First-principles data

Mg4LaCd (P4/mmm)
functional: HSE06
volume: 25.1 A^3/atom

Sc₅Mg₄Ag (P4/mmm, No. 123)
functional: r2SCAN
volume: 22.5 A^3/atom

Sc3Co2Pd (P4/mmm)
functional: r2SCAN+rVV10
volume: 16.1 A^3/atom

K2CdSiTe4 (I-42m), +2% biaxial strain in the (110) plane
functional: PET-MAD-S 1.6 (machine-learned potential)
volume: 34.2 A^3/atom

Cs₂TlInBr₆ (Fm-3m, No. 225)
functional: r2SCAN+rVV10
volume: 38.0 A^3/atom

NbCo₂NiSi₅ (P3m1, No. 156), [1-100] axis strained uniaxially by +0.5%
functional: r2SCAN
volume: 13.5 A^3/atom

RbAl₂SbTe₂ (P-4m2, No. 115)
functional: HSE06+D3
volume: 31.2 A^3/atom

Sr₁₁P₁₀ (Immm, No. 71)
functional: r2SCAN+rVV10
volume: 26.4 A^3/atom

In₂ScTi₅Ag₄ (I4/mmm, No. 139)
functional: r2SCAN
volume: 18.3 A^3/atom

Ni21Sn2B6 (Fm-3m)
functional: r2SCAN
volume: 9.9 A^3/atom

Sr2AgAu4Ga3 (P-4m2)
functional: r2SCAN
volume: 21.8 A^3/atom

CaGeF₆ (R-3, No. 148)
functional: r2SCAN
volume: 14.3 A^3/atom

Be₂Si₂Bi₃Sb (C2, No. 5)
functional: PBEsol+D3(BJ)
volume: 25.1 A^3/atom

Sn₃Zn₃Se₅Te (P3m1, No. 156)
functional: PBEsol
volume: 29.2 A^3/atom

BaMgTe2 (R3m)
functional: MACE-MPA-0 (machine-learned potential)
volume: 34.7 A^3/atom

RbLiZrF₆ (P312, No. 149)
functional: r2SCAN+D3(BJ)-ATM
volume: 16.9 A^3/atom

Li2SiSO6 (R3)
functional: MS2
volume: 8.5 A^3/atom

BaGa₃Al₄ (P4/mmm, No. 123)
functional: HSE06
volume: 21.2 A^3/atom

Sc₃CoGa₃Ge₂ (P-62m, No. 189), [1-100] axis strained uniaxially by +0.75%
functional: r2SCAN+rVV10
volume: 16.6 A^3/atom

montebrasite (LiAl(PO₄)(OH))
functional: r2SCAN
volume: 8.9 A^3/atom
measured: volume = 8.90 Å³/atom (diffraction)

HfSeTe (P-3m1, No. 164)
functional: r2SCAN+rVV10
volume: 27.9 A^3/atom

CrRhAsO₆ (P-31c, No. 163)
functional: r2SCAN+U
volume: 9.6 A^3/atom

Zr2Fe2Zn (Immm)
functional: r2SCAN
volume: 16.5 A^3/atom

Cd₃Hg₃S₄Se₂ (P1, No. 1)
functional: Stillinger-Weber (force field)
volume: 25.9 A^3/atom